1. Lu2SSe2 [Immm], -1% axial strain in the [001] direction: LDA theoretical energy gap 0.8 eV
2. Fe4Rh4Pd5 [I4/m]: r²SCAN number of 3d electrons per iron atom in filled states 6.4, mean energy of the filled iron 3d states measured from the Fermi level -3.64 eV, number of 4d electrons per rhodium atom in filled states 8.3, mean energy of the filled rhodium 4d states measured from the Fermi level -2.48 eV, number of 4d electrons per palladium atom in filled states 9.3, mean energy of the filled palladium 4d states measured from the Fermi level -3.28 eV
3. rutile VO2, (1 0 1) slab, O termination above V: r²SCAN specific surface energy 0.9 J m-2
4. CsSmS2 [P63/mmc]: r2SCAN+rVV10 bulk modulus 46 GPa
5. Ag3Zn2Ga3 [P-1]: r²SCAN bulk modulus 69 GPa
6. Li2FeSiO4 [P21/c]: HSE06 theoretical smallest valence-to-conduction band separation at the same k-point 3.65 eV
7. Sr3Bi2Te6 [R-3m]: LDA theoretical energy gap 0.5 eV
8. B2 NdZn(111)/trigonal Ag2BaS2(0001) interface: r2SCAN+rVV10 with HSE06 band edges (remark: this method failed a lab check: a barrier's change between two metals on one substrate; 4f levels left out) Schottky barrier to the conduction band -0.00865 eV, Schottky barrier to the valence band 2.00 eV
9. NiInF6 [P-1]: r2SCAN+U stiffness coefficient c44 60.2 GPa, stiffness coefficient c55 47.4 GPa, stiffness coefficient c66 39.7 GPa, stiffness coefficient c14 -24.1 GPa, stiffness coefficient c15 10.0 GPa, stiffness coefficient c16 3.7 GPa
10. Hf2Ru3Sb2 [R3m]: r²SCAN static k value 42
11. PrOsPO [P4/nmm], (1 0 1) slab, P termination above OsO: r²SCAN specific surface energy 1.5 J m-2
12. Zr6GaBi2 [P-62m]: r²SCAN Eliashberg coupling constant λ 0.20, percentage of the electron-phonon coupling constant λ from the three lowest branches 16 %, superconducting transition temperature 0.00 K, superconducting critical temperature Tc (anisotropic calculation) 0.00 K, γ (with electron-phonon mass enhancement) 9.4 mJ/(K² mol of formula units), DOS at EF summed over both spin channels 0.37 per eV per atom
13. CaTe [P63/mmc], +0.5% uniaxial strain along [1-100]: GGA-PBEsol lowest optical-branch frequency at the BZ center (negative for an imaginary mode) 84.43 cm⁻¹, direction-averaged lattice contribution to the thermal conductivity at 300 K 4.979 W m⁻¹ K⁻¹, lattice thermal conductivity perpendicular to the c axis at 300 K 4.629 W m⁻¹ K⁻¹, lattice thermal conductivity parallel to c (300 K) 5.679 W m⁻¹ K⁻¹, isotropic average of the lattice thermal conductivity tensor at 300 K in the absence of isotopic disorder 5.124 W m⁻¹ K⁻¹
14. SeO2 [P42/mbc]: PET-OMATPES (a learned potential that was trained on r2SCAN), at its own relaxed structure and not DFT's V/N 15 A^3/atom; vs experiment: volume = 14.58 Å³/atom (139 K, diffraction)
15. FeRhIrZn [F-43m]: r²SCAN DOS at the Fermi level 0.32 per eV per atom
16. Cs2LiAgF4 [I-4]: r²SCAN electron eff. mass (ab plane) 0.64 m_e, electron effective mass me* along the c direction 0.56 m_e